{"formula": "Sn2P2O7 (P-1, 44 atoms per cell, 293 K, diffraction)", "source": "experimental", "conventional cell volume [Å³]": 668}
{"formula": "UGeS (PbFCl type, P4/nmm, 6 atoms per cell, X-ray powder diffraction)", "source": "experimental", "conventional cell volume [Å³]": 122}